Simulation summary

[HSE06] Zn2SnGeN4 in Pmn21, +2.25% biaxial strain in the (010) plane: lattice parameter a = 6.630 angstrom, length of lattice vector b = 5.633 angstrom, lattice parameter c = 5.453 angstrom, volumetric mass density = 6.168 g/cm^3, average nearest-neighbour interatomic distance = 1.943 angstrom, smallest first-neighbour distance of zinc = 2.044 angstrom
[GLLB-SC] TeAsI in P21/m, -1.2% biaxial strain in the (100) plane: mh* (harmonic average over directions) = 0.738 m0
[r2SCAN with HSE06 band edges] Nb2Ba4TeO12 in R3m, F-on-O substitution, site 9b at 0.17 0.83 0.5, in the growth that favours it most (remark: further charges may be stable): energy of formation for net charge +1 with the electron chemical potential at the VBM = -1.74 eV
[SCAN] half-Heusler BiPdEr: C33 = 156 GPa, C44 = 49.8 GPa, C66 = 49.8 GPa
[r2SCAN] Zr2Ni2Cu2InAl in P-4m2: mean interband ε″ (800–2500 nm) = 33
[r2SCAN+rVV10] NaGaBr4 in Pnma: C11 = 23.6 GPa, C12 = 7.0 GPa, C13 = 9.2 GPa, C22 = 25.7 GPa, C23 = 5.9 GPa, C33 = 17.8 GPa
[r2SCAN+D3(BJ)] MgIrPtZn in F-43m, Pd substituting for Pt, 1 in 8: substitutional energy = 0.24 eV
[r2SCAN] K2CsCl3 in P-3m1: lowest zone-center optical phonon frequency (negative if imaginary) = 54.65 1/cm, average high-frequency dielectric constant = 2.299, long-wavelength refractive index n∞ averaged over polarisation directions = 1.516, birefringence (ne − no) = 0.005
[r2SCAN] AuBa2GeSi2 in Fmmm: partial DOS of Ba 5d states at EF per eV and Ba atom = 0.21, partial DOS of Au 5d states at EF per eV and Au atom = 0.022, partial DOS of Ge 4s states at EF per eV and Ge atom = 0.009, partial DOS of Ge 4p states at EF per eV and Ge atom = 0.094, partial DOS of Si 3p states at EF per eV and Si atom = 0.13
[LDA] W5Ta in P-3m1: calculated energy band gap = 0.00 eV
[RPA+ on HSE06's orbitals] SrTiO3, Li migration by the interstitial mechanism, tetragonal, charge +1 (remark: this method missed its lab check): activation energy for 3D migration = 0.78 eV
[r2SCAN] BiSc2As in P63/mmc: D(EF) = 0.23 per eV per atom
[optB88-vdW] Ga4PdIr2Ba in R-3m (remark: doubtful: it includes the strain energy of another functional's geometry): formation energy = -0.47 eV atom⁻¹
[PBEsol] In3Au2, film, in (0001) orientation,, about 13 Å thick, with Pd for the outermost In: DOS within ~0.2 eV of EF = 0.355 states/eV per atom
[r2SCAN] Ag2NiLa3 in P4/mmm, on the lattice of Y3NiAg2: lowest zone-center optical phonon frequency (negative if imaginary) = 40.20 1/cm
[HSE06] Al2CaBa2P4 in C2/m, O-on-P substitution, site 4i at 0.47 0 0.25: E(+/0) - E_VBM = 1.00 eV, E_CBM - E(+/0) = 0.02 eV
[HSE06] wurtzite GaN in P63mc, C on Ga's site next to S on N's site: defect magnetic moment μ in the q = +2 state = 0 μ_B, defect magnetic moment μ in the q = +1 state = 1 μ_B
[r2SCAN+D3(BJ)] CdTe in R-3m: average volume per atom = 32.7 Å³ per atom [expt.: CdTe (F-43m): volume = 34.01 Å³/atom (diffraction)]
[r2SCAN+rVV10] C31H24N9O in P1: O-site Vzz = -18.9 ×10²¹ V/m², quadrupole asymmetry parameter for oxygen = 0.86, O quadrupolar coupling magnitude = 11.7 MHz, highest zero-field quadrupole resonance frequency of the O nuclei = 3.17 MHz
[r2SCAN] Mn5Si3-type Zr5Si3 in P63/mcm: average self-force constant of Zr = 173 N/m, average self-force constant of Si = 146 N/m
[r2SCAN+rVV10] ScAlO3 (100) on Ge (110): work of separation per unit area = 0.846 J/m², shortest interatomic distance across the interface = 1.96 angstrom, interface dipole (ID) = -0.874 eV
[r2SCAN] Al2Ag8Mg in C2/m (remark: metallic, and in good metals electrons carry most of the heat): ratio of bulk modulus to shear modulus = 3.30, compressional wave velocity = 4.10 km s⁻¹, shear-wave speed cs = 1.90 km s⁻¹, mean sound velocity vm = 2.14 km s⁻¹, Debye temperature (ΘD) = 249 K, amorphous limit of the lattice thermal conductivity = 0.67 W/m·K
[SevenNet-l3i5 (machine-learned potential)] TiNbCo4Al2 in Pmm2: Hill-averaged shear modulus GH = 59.89 GPa, VRH Young's modulus = 162.1 GPa, Poisson's ratio (Voigt–Reuss–Hill average) = 0.353, longitudinal sound velocity vl (polycrystalline) = 6.195 km s⁻¹, polycrystalline transverse sound velocity = 2.951 km s⁻¹, Debye temperature (elastic) = 420.4 K
[HSE06+D3] FeB-type ZrSi: formation energy = -1.16 eV atom⁻¹ [expt.: formation enthalpy = -37 kcal/mol (FeB type, 298 K)]